Ga2AlP3 [P3m1]
functional: GGA-PBEsol
entropy (298.15 K): 148.08 J/(mol K)

BeZnS₂ [#156]
functional: PET-OMAD-S (machine-learned potential)
entropy (298.15 K): 89.52 J/(mol K)

hcp Ru [P63/mmc], at 4.5 GPa
functional: PET-OMAD-S (machine-learned potential)
entropy (298.15 K): 26.22 J/(mol K)
experiment: Ru (hcp, P63/mmc) at ambient pressure: standard entropy 28.53 J/(mol K) (298 K)

alpha-calcium metal (Ca), at 3 GPa
functional: GGA-PBEsol
entropy (298.15 K): 39.03 J/(mol K)
experiment: Ca (fcc, Fm-3m) at ambient pressure: standard entropy 41.6 J/(mol K) (298 K)

BeCdZnTe₃ [#156]
functional: PET-OMAD-S (machine-learned potential)
entropy (298.15 K): 233.94 J/(mol K)

delta-Al₃Ni₂ [#164]
functional: GGA-PBEsol
entropy (298.15 K): 117.95 J/(mol K)
experiment: standard entropy 136.5 J/(mol K) (δ, 298 K)

ordered Ta₀.₅Nb₀.₅C [#164]
functional: GGA-PBEsol
entropy (298.15 K): 41.00 J/(mol K)

ordered GaP₀.₅Sb₀.₅ [#115]
functional: PET-OMAD-S (machine-learned potential)
entropy (298.15 K): 66.08 J/(mol K)

ordered In₀.₅Ga₀.₅N [#156]
functional: PET-OMAD-S (machine-learned potential)
entropy (298.15 K): 41.06 J/(mol K)

alpha-copper(I) gallium oxide (CuGaO2)
functional: GGA-PBEsol
entropy (298.15 K): 83.20 J/(mol K)
experiment: standard entropy 83.3 J/(mol K) (298 K)

CaSr₂Bi₂ [#164]
functional: GGA-PBEsol
entropy (298.15 K): 242.55 J/(mol K)

AlB2-type titanium diboride (TiB2) [#191]
functional: PET-OMAD-S (machine-learned potential)
entropy (298.15 K): 28.047 J/(mol K)
experiment: standard entropy 28.45 J/(mol K) (298 K)

CuPt [#187]
functional: PET-OMAD-S (machine-learned potential)
entropy (298.15 K): 74.72 J/(mol K)

2H-elemental silicon (Si)
functional: GGA-PBEsol
entropy (298.15 K): 19.86 J/(mol K)
experiment: Si (diamond, Fd-3m): standard entropy 4.497 cal/(mol K) (298 K)

TaMo₂ [#139]
functional: PET-OMAD-S (machine-learned potential)
entropy (298.15 K): 92.40 J/(mol K)

stishovite (silicon(IV) oxide) (SiO2), at 16 GPa
functional: PET-OMAD-S (machine-learned potential)
entropy (298.15 K): 23.325 J/(mol K)
experiment: SiO2 (P42/mnm) at ambient pressure: standard entropy 24 J/(mol K) (polycrystal, 298.15 K, thermal relaxation calorimetry)

sodium yttrium sulfide (NaYS₂) [#166]
functional: GGA-PBEsol
entropy (298.15 K): 121.00 J/(mol K)

B₂AlAs₃ [#119]
functional: GGA-PBEsol
entropy (298.15 K): 122.28 J/(mol K)

anti-La2O3-type Mg₃Sb₂
functional: PET-OMAD-S (machine-learned potential)
entropy (298.15 K): 185.80 J/(mol K)
experiment: standard entropy 136.7 J/(mol K) (298 K)

TaSiAs [#129]
functional: GGA-PBEsol
entropy (298.15 K): 78.87 J/(mol K)

ordered Ga₀.₇₅Al₀.₂₅As [#160]
functional: GGA-PBEsol
entropy (298.15 K): 62.96 J/(mol K)

α-ditantalum carbide (Ta2C), at 6 GPa
functional: PET-OMAD-S (machine-learned potential)
entropy (298.15 K): 72.09 J/(mol K)
experiment: Ta2C (hexagonal, P-3m1) at ambient pressure: standard entropy 83.7 J/(mol K) (298 K)

CaCd₂Sb₂ [#164]
functional: GGA-PBEsol
entropy (298.15 K): 225.75 J/(mol K)

In₂AlAs₃ [#156]
functional: GGA-PBEsol
entropy (298.15 K): 212.88 J/(mol K)